Calculations on Li2ZnAl2S5 in P21 with r2SCANh yield a calculated least direct gap of 4.81 eV, a density of 2.47 g/cm³ and an energy above competing phases of 25 meV/atom.
With r2SCAN+rVV10, we obtain for Au1 Ba1 F1 Te1 in Cmme a calculated least direct gap of 1.90 eV.
Calculations on Ag2CuMnO4 in C2/m with r2SCAN+U yield a calculated least direct gap of 0.83 eV.
With DFT (r2SCAN), we obtain for Br2 I2 La1 Rb1 in R-3m a calculated least direct gap of 3.31 eV.
With hybrid DFT (HSE06), we obtain for Al1 P1 S4 in I-4 a calculated least direct gap of 3.64 eV.
With hybrid DFT (HSE06), we obtain for F6 Lu1 Tl1 in P-6 a calculated least direct gap of 5.12 eV.
With hybrid DFT (HSE06), we obtain for Cs2KLaF6 in Fm-3m a calculated least direct gap of 8.15 eV.
Calculations on Fe2 O6 Ru1 Zn1 in R3 with DFT (r2SCAN) yield a calculated least direct gap of 0.47 eV.
Calculations on B3 Be1 Li1 N4 in R3m with r2SCANh yield a calculated least direct gap of 5.07 eV and a density of 2.19 g/cm³.
With DFT (r2SCAN), we obtain for BaPoTeO6 in P-6c2 a calculated least direct gap of 3.64 eV.
Calculations on Rb2AgTaS4 in Fddd with hybrid DFT (HSE06) yield a calculated least direct gap of 3.55 eV and a density of 3.91 g/cm³.
With r2SCAN+rVV10, we obtain for S2 Ti1 in R-3m a calculated least direct gap of 0.59 eV.
Calculations on CsPbBr3 in Pmmn with HSEsol yield a calculated least direct gap of 4.18 eV, a density of 5.20 g/cm³ and an energy above competing phases of 16 meV/atom. In the lab, CsPbBr3 (orthorhombic, Pnma) shows a density of 4.86 g/cm³.
With hybrid DFT (HSE06), we obtain for Ca1 Sn1 Te2 in P4/mmm a calculated least direct gap of 0.72 eV.
With hybrid DFT (HSE06), we obtain for K4ZnBi2 in R-3m a calculated least direct gap of 1.02 eV.
Calculations on Ruddlesden–Popper Sr3Zr2O7 in Cmc21 with hybrid DFT (HSE06) yield a calculated least direct gap of 5.40 eV.
Calculations on Au1 Br1 Hg1 S1 in Pmma with HSE06+D3 yield a calculated least direct gap of 1.57 eV, a density of 7.71 g/cm³ and an energy above competing phases of 111 meV/atom.
With hybrid DFT (HSE06), we obtain for NbS2Cl2 in C2/m a calculated least direct gap of 2.41 eV.
With hybrid DFT (HSE06), we obtain for LiBO2 in Pca21 a calculated least direct gap of 10.24 eV. Measurements on LiBO2 (P21/c) find an optical gap of 7.56 eV (vacuum-UV transmission cutoff).
Calculations on SrSiH6 in R-3m with hybrid DFT (HSE06) yield a calculated least direct gap of 3.99 eV.
With hybrid DFT (HSE06), we obtain for Al2 Cu1 K1 Se4 in Ama2 a calculated least direct gap of 2.73 eV.
Calculations on F3 Hg1 Sc1 in Pm-3m with hybrid DFT (HSE06) yield a calculated least direct gap of 2.87 eV.
Calculations on Bi1 Nb1 O4 in C2 with hybrid DFT (HSE06) yield a calculated least direct gap of 4.44 eV. In experiments on Bi1 Nb1 O4 (P-1), the optical gap is 3.36 eV (at an unstated temperature, by diffuse reflectance, on a polycrystal).
With hybrid DFT (HSE06), we obtain for Ag3 Cs1 P2 Tl2 in R-3m a calculated least direct gap of 1.44 eV.
Calculations on Cu1 La1 Se2 in P21/c with hybrid DFT (HSE06) yield a calculated least direct gap of 1.72 eV.
With hybrid DFT (HSE06), we obtain for Ag1 Li1 Po2 Rb2 in P-4m2 a calculated least direct gap of 1.33 eV and a calculated band gap with spin-orbit coupling of 0.61 eV.
With hybrid DFT (HSE06), we obtain for Ge2 S1 Se1 in Pmc21 a calculated least direct gap of 0.63 eV. Measurements on Ge2 S1 Se1 (alloy, Pnma) find a smallest direct gap of 1.38 eV (polarised absorption and photoreflectance).
With r2SCAN+U, we obtain for Ni1 O3 Sc1 in C2/m a calculated least direct gap of 1.23 eV.
With hybrid DFT (HSE06), we obtain for Cs8 I7 in Fm-3m a calculated least direct gap of 1.25 eV.
With hybrid DFT (HSE06), we obtain for F2 K2 O2 Ti1 in Fmm2 a calculated least direct gap of 4.60 eV.
Calculations on perovskite-type MnSiO3 with r2SCAN+U yield a calculated least direct gap of 4.85 eV.
With hybrid DFT (HSE06), we obtain for Ba1 O6 Sb2 in P-31m a calculated least direct gap of 4.90 eV.